Simulation summary

Task: estimate the HSE result for RbTe6 (C2/c).
Answer: calculated band gap 0.00 eV

Task: estimate the HSE result for Ba2Ni2US5 (No. 12).
Answer: calculated band gap 1.12 eV

As measured, HfTe5 (Cmcm) has a band gap of 0.03 eV (single crystal, 185 K, ARPES).
Task: estimate the HSE result for HfTe5 (Cmcm).
Answer: calculated band gap 0.00 eV

Q: What does SCAN+rVV10 give for Cd2MgS3 (No. 186)?
A: The calculated band gap is 2.03 eV.

Q: What does HSE give for Sc2SnSe4 (No. 63)?
A: The calculated band gap is 1.11 eV.

Task: estimate the HSE result for TbErO2(O2) (No. 8) (remark: 4f levels left out).
Answer: calculated band gap 5.72 eV

Q: What does GGA-PBEsol give for Ag2SnGeCl6 (No. 146)?
A: The calculated band gap is 2.75 eV.

Task: estimate the HSE result for a (001)-oriented BaMgO2 surface (No. 62) (12.0 Å film).
Answer: calculated band gap 4.25 eV

Task: estimate the GGA-PBEsol result for In3AlSn4 (Cmmm).
Answer: calculated band gap 0.00 eV

Q: What does G0W0@PBE give for red bronze KMo3O9 (on the r2SCAN structure)?
A: The calculated band gap is 1.32 eV.

Q: What does r²SCAN give for Y4Ir13Si9 (No. 59)?
A: The calculated band gap is 0.00 eV.

Task: estimate the HSE result for Ba2CdCaSe4 (No. 10) (on the lattice of Ba2SrCaSe4).
Answer: calculated band gap 2.06 eV

Task: estimate the CAM-B3LYP result for C4Cl4S3 (P-1).
Answer: calculated band gap 6.07 eV

Q: What does HSE give for CaLaPt2Zn2 (No. 164)?
A: The calculated band gap is 0.00 eV.

Q: What does HSE give for GeNb2O6 (No. 9)?
A: The calculated band gap is 2.69 eV.

Task: estimate the r²SCAN result for Sr3Y3ScS8 (R-3m).
Answer: calculated band gap 0.00 eV

Q: What does LDA (VWN) give for CsTmS2 (R-3m) (+2% biaxial strain in the (0001) plane, other dimensions held)?
A: The calculated band gap is 0.00 eV.

Q: What does PBE0 give for ScHf2TaO8 (No. 71)?
A: The calculated band gap is 5.83 eV.

Q: What does HSE give for Rb3Ba2NpSe6 (No. 12)?
A: The calculated band gap is 1.13 eV.

Q: What does HSE give for Ta3Mn3Ir3Al2Tl (No. 44) (-0.75% biaxial strain in the (001) plane)?
A: The calculated band gap is 1.00 eV.

Q: What does HSE give for DyZnSi (P-6m2)?
A: The calculated band gap is 0.00 eV.

Q: What does r2SCAN+SOC give for a (101)-oriented RhAuIn4 surface (No. 123) (7.4 Å film)?
A: The calculated band gap is 0.00 eV.

Task: estimate the HSE result for C11H12Cl2 (No. 2).
Answer: calculated band gap 6.01 eV

As measured, AlPt (cubic chiral B20 (FeSi type), P213) has a band gap of 0 eV (metallic, no gap).
Task: estimate the GGA-PBEsol result for AlPt (No. 123).
Answer: calculated band gap 0.00 eV